Calculated properties

Within r²SCAN+rVV10 with HSE06 band edges, the Sn_{In} defect in AgZnInTe3 (Cm) is found to have a number of unpaired electrons per defect of charge +1 of 0.00, a number of unpaired electrons per defect of charge 0 of 1 and a number of unpaired electrons per defect of charge -1 of 0.00.
Within r²SCAN, 67.5TiO2-16.6Al2O3-15.9La2O3 glass (mol%) (remark: a learned potential made the glass) is found to have a static dielectric constant of 20.803.
Within r²SCAN, Cr3CN2 (P-6m2) is found to have a ΔE_f of -0.35 eV atom⁻¹.
Within SG4, FrScSe2 (P63/mmc) is found to have a lowest optical-branch frequency at the BZ center (negative for an imaginary mode) of 36.40 1/cm, an average ε_∞ of 7.289, a directionally averaged long-wavelength refractive index of 2.700 and a double refraction (n_e − n_o) of -0.216.
Hf2ZrV9 (R-3m) was studied in r²SCAN, where its V_zz(Hf) equals 10.8 ×10²¹ V/m², its asymmetry parameter of the electric field gradient at Hf equals 0.02, its magnitude of C_Q(Hf) equals 881 MHz, its highest nuclear quadrupole resonance frequency of hafnium equals 189 MHz, its V_zz(Zr) equals 7.75 ×10²¹ V/m² and its asymmetry parameter of the electric field gradient at Zr equals 0.10.
The Cu_{V} defect in ilmenite-type CuVO3 (R-3) (at the chemical potential limit most favorable to the defect) was studied in r²SCAN with HSE06 band edges (remark: further charges may be stable), where its midgap formation energy equals 1.69 eV.
Within WC, CrRh (Pm-3m) is found to have a near-Fermi-level density of states (DOS, window half-width ≈ 0.2 eV) of 1.254 states/eV per atom, a ⟨v_F⟩ of 2.771 10⁵ m/s, a near-E_F spin polarization of 84.01 % and a maximum spin magnetic moment on a single atom of 2.435 μB.
Within MS2, D024 TiNi3 is found to have a ΔE_f of -0.45 eV atom⁻¹. Measurements on it find a formation enthalpy of -175 kJ/mol, or -0.454 eV/atom (solution calorimetry in liquid Al).
La2B4O9 (P-1) was studied in r²SCAN, where its theoretical band gap equals 5.29 eV.
28B2O3-48.5SiO2-23.5Y2O3 glass (mol%) was studied in r²SCAN+rVV10 (remark: a learned potential made the glass), where its compressional wave velocity equals 5.45 km/s and its shear wave speed equals 2.91 km/s.
Within r²SCAN+rVV10, C13H10Cl2O3S (P-1) is found to have a K/μ of 2.63, a longitudinal sound velocity of 3.31 km/s, a shear-wave speed c_s of 1.66 km/s, a Debye-averaged speed of sound of 1.86 km/s, a Debye temp. of 250 K and a lower limit of lattice thermal conductivity of 0.75 W m-1 K-1.
Within HSE06, Li3AuS2 (R32) is found to have a ΔE_f of -0.93 eV atom⁻¹.
Sc4ZnGa (P21/m) was studied in r²SCAN, where its volume-normalised absorption cross-section of a small spherical particle in water over 400–700 nm equals 18 μm²/μm³ and its volume-normalised absorption cross-section of a small spherical particle in water over 700–1350 nm equals 5.2 μm²/μm³.
Within r²SCAN, the (10-11) surface plane of Ca2MnIr3 (R-3m) (terminated by a half-occupied layer of Ir over Ca) is found to have a displacement of surface iridium atoms away from the middle of the slab of -0.22 Å.
Ba2BiIrO6 (Fm-3m) was studied in r²SCAN, where its unscreened plasma frequency equals 0.91 eV, its r.m.s. Fermi speed equals 1.24 ×10⁵ m/s, its resistivity–mean free path product (ρλ) equals 87.6 ×10⁻¹⁶ Ω m² and its degree of spin polarization of the current equals -100 %.
Within r²SCAN, the (110) surface plane of BaZrO3 (I4/mcm) (terminated by BaO over ZrO2, from the bulk band edges) is found to have a valence band maximum below the vacuum level of 3.99 eV.
Within r²SCAN with HSE06 band edges, the N_{Se} defect in TlPt2Se3 (P-3m1) is found to have an acceptor ionization energy (0/1-) of 0.79 eV and a (0/1-) level's depth below the conduction band minimum of 0.20 eV.
Within r²SCAN+rVV10, the (101) surface plane of MnGa2Se4 (P-42m) (terminated by a half-occupied layer of GaSe2 over Se) is found to have a local magnetic moment of the topmost Mn atoms of 4.24 μB.
Within r²SCAN, Mg3SeO6 (R-3) is found to have a D_calc of 4.04 g/cc, a formation energy ΔE_cp relative to the most competing phases of 14 meV/atom and a cohesive energy of the solid of 4.59 eV atom⁻¹.
Within harmonic phonons (r²SCAN+U, with PBEsol+U's Born charges), Lu2CrTaO7 (P4122) is found to have a r2SCAN+U frequency of the lowest zone-center optical mode (imaginary reported as negative) of -4 1/cm, a highest zone-centre mode frequency from r²SCAN+U, neglecting LO–TO splitting of 863 1/cm, a lowest phonon frequency at cell-doubling wave vectors (r2SCAN+U, negative if imaginary) of 17 1/cm and an upper limit of the r²SCAN+U phonon spectrum of 871 1/cm.
tetragonal Ir3Si(101) deposited on M-LiTa3O8(010) was studied in r²SCAN+rVV10, where its shortest interfacial contact distance equals 1.75 Å and its interface dipole equals -0.13 eV.
71SiO2-19.4K2O-9.7P2O5 glass (mol%) was studied in r²SCAN+rVV10 (remark: a learned potential made the glass; this method failed its lab check; its conductivities tend to be low), where its vibrational thermal conductivity at 100 K in the Allen–Feldman model equals 0.339 W m-1 K-1, its vibrational thermal conductivity at 150 K in the Allen–Feldman model equals 0.433 W m-1 K-1, its vibrational thermal conductivity at 200 K in the Allen–Feldman model equals 0.497 W m-1 K-1, its vibrational thermal conductivity at 250 K in the Allen–Feldman model equals 0.544 W m-1 K-1, its vibrational thermal conductivity at 400 K in the Allen–Feldman model equals 0.633 W m-1 K-1 and its vibrational thermal conductivity at 500 K in the Allen–Feldman model equals 0.667 W m-1 K-1.
NiGaS2 (I212121) was studied in r²SCAN, where its phonon band centre equals 223 1/cm, its Θ_D from the first moment of the phonon DOS equals 428 K, its largest gap in the phonon spectrum equals 56 1/cm, its zero-point vibrational energy (ZPVE) equals 41.5 meV/atom and its c_V(298 K) equals 0.462 J/(g K).
BAsO3 (R3c) was studied in r²SCAN, where its average volume per atom equals 13.8 Å^3/atom.